With LDA, we obtain for NbGeSb in P4/nmm, tetragonal a V/N of 18.3 Å³/atom.
Calculations on Ca4Au3Ga in Pmm2, orthorhombic with r2SCAN yield a V/N of 25.4 Å³/atom.
Calculations on SrPtBi in P-6m2, hexagonal with r2SCAN+rVV10 yield a V/N of 27.5 Å³/atom.
With r2SCAN, we obtain for perovskite SrNbO2N a V/N of 13.0 Å³/atom.
Calculations on La2HgC2 in I4/mmm, tetragonal with PBEsol yield a V/N of 20.2 Å³/atom.
With r2SCAN+U, we obtain for Fe2(SeO3)3·H2O in P2_1/c, monoclinic a V/N of 13.3 Å³/atom.
With PET-OMat-S (machine-learned potential), we obtain for ordered Cd0.6Hg0.4S0.8Te0.2 in Imm2, orthorhombic a V/N of 28.3 Å³/atom.
With r2SCAN+rVV10, we obtain for C12H12CuN8 in P-1 a V/N of 9.7 Å³/atom.
With r2SCAN+rVV10, we obtain for Ga2TeS2 in Cc, monoclinic a V/N of 25.4 Å³/atom.
Calculations on LiSrMgSiN3 in C2/m, monoclinic with PET-MAD-S 1.6 (machine-learned potential) yield a V/N of 12.3 Å³/atom.
Calculations on ordered ZnTe0.25S0.75 in I-42m, tetragonal with r2SCAN+rVV10 yield a V/N of 21.3 Å³/atom.
Calculations on Ir8Ni in I4/mmm, tetragonal (uniaxial strain ε = -1.5% along [100]) with PBEsol yield a V/N of 13.6 Å³/atom.
With r2SCAN, we obtain for ordered Pd7Ga0.5Al0.5 in P4/mmm, tetragonal a V/N of 14.7 Å³/atom.
With PBEsol, we obtain for MgV2O6 in C2/m, monoclinic (remark: doubtful: this method may have relaxed the cell to another structure than the given one) a V/N of 13.2 Å³/atom. In experiments on it, the volume is 11.28 Å³/atom (diffraction).
Calculations on Pb3Hg2S4Se in I-4m2, tetragonal with PBEsol yield a V/N of 31.5 Å³/atom.
Calculations on Pt5Sb2 in C2/c, monoclinic with r2SCAN yield a V/N of 18.6 Å³/atom.
With PET-OMAD-S (machine-learned potential), we obtain for ScNbV2P2 in I4mm, tetragonal a V/N of 14.2 Å³/atom.
With HSE12, we obtain for WSi3O8 in Immm, orthorhombic a V/N of 8.6 Å³/atom.
With HSE03, we obtain for CrRh2Sn in I4/mmm, tetragonal a V/N of 15.2 Å³/atom.
With Stillinger-Weber (force field), we obtain for cubic HgTe in F-43m, cubic (uniaxial strain ε = +1% along [111]) a V/N of 33.8 Å³/atom. Experiment gives unstrained HgTe (F-43m) a volume of 33.85 Å³/atom (diffraction).
Calculations on Na2Ba2UO2S4 in P-1, triclinic with r2SCAN yield a V/N of 23.4 Å³/atom. Experimentally, Na2Ba2UO2S4 (P-1) has a volume of 22.92 Å³/atom (100 K, diffraction).
Calculations on Zn2InSb2 in I4/mmm, tetragonal with r2SCAN+rVV10 yield a V/N of 24.5 Å³/atom.
Calculations on MgNb2O6 in C2 with PBEsol yield a V/N of 12.4 Å³/atom. In experiments on MgNb2O6 (Pbcn), the volume is 11.31 Å³/atom (diffraction).
With PET-OMat-S (machine-learned potential), we obtain for Al2SiTe in I-42d, tetragonal a V/N of 26.9 Å³/atom.